Experimental results

Q: What cell volume V has been measured for ZnP2 (tetragonal, P43212, Z = 8)?
A: 479.7 Å³.

Q: What cell volume V has been measured for NiH8C4N3ClO4 (P212121, 84 atoms per cell, 293 K, diffraction)?
A: 911 Å³.

Q: What cell volume V has been measured for PrBr3 (Y(OH)3 type, P63/m, Z = 2)?
A: 239.1 Å³.

Task: give the experimental result for La2Ni2Zn (Immm, Z = 2, single crystal, single-crystal diffraction).
Answer: cell volume V 205.8 Å³

Q: What cell volume V has been measured for YAlO3 ((1,0)-type, P63/mmc, Z = 2)?
A: 123.4 Å³.

Task: give the experimental result for GdPd2Pb (Fm-3m, Z = 4, powder X-ray diffraction).
Answer: cell volume V 315.8 Å³

Q: What cell volume V has been measured for CuI (F-43m, Z = 4, X-ray diffraction)?
A: 221.9 Å³.

Task: give the experimental result for Nb5Sb4 (Ti5Te4 type, I4/m, 18 atoms per cell).
Answer: cell volume V 378.3 Å³

Q: What cell volume V has been measured for Ta5Ge3 (α, I4/mcm, Z = 4)?
A: 523 Å³.

Task: give the experimental result for PdSc2 (E9_3, Fd-3m, Z = 32).
Answer: cell volume V 1926 Å³

Task: give the experimental result for Al2Ca (C15 (Cu2Mg type), Fd-3m, 24 atoms per cell, diffraction).
Answer: cell volume V 519.7 Å³

Task: give the experimental result for AgCSN (C2/c, Z = 8, 293 K, diffraction).
Answer: cell volume V 575.9 Å³

Task: give the experimental result for Rb3U3Ge2O13 (P-62c, Z = 2, 293 K, diffraction).
Answer: cell volume V 700.5 Å³

Task: give the experimental result for Sr2FeMoO6 (double perovskite, I4/mmm, 20 atoms per cell, X-ray diffraction).
Answer: cell volume V 246 Å³

Task: give the experimental result for InNi3 (Ni3Sn type, P63/mmc, 8 atoms per cell).
Answer: cell volume V 103.9 Å³

Q: What cell volume V has been measured for LiMgVO4 (Cmcm, Z = 4, 293 K, diffraction)?
A: 302.4 Å³.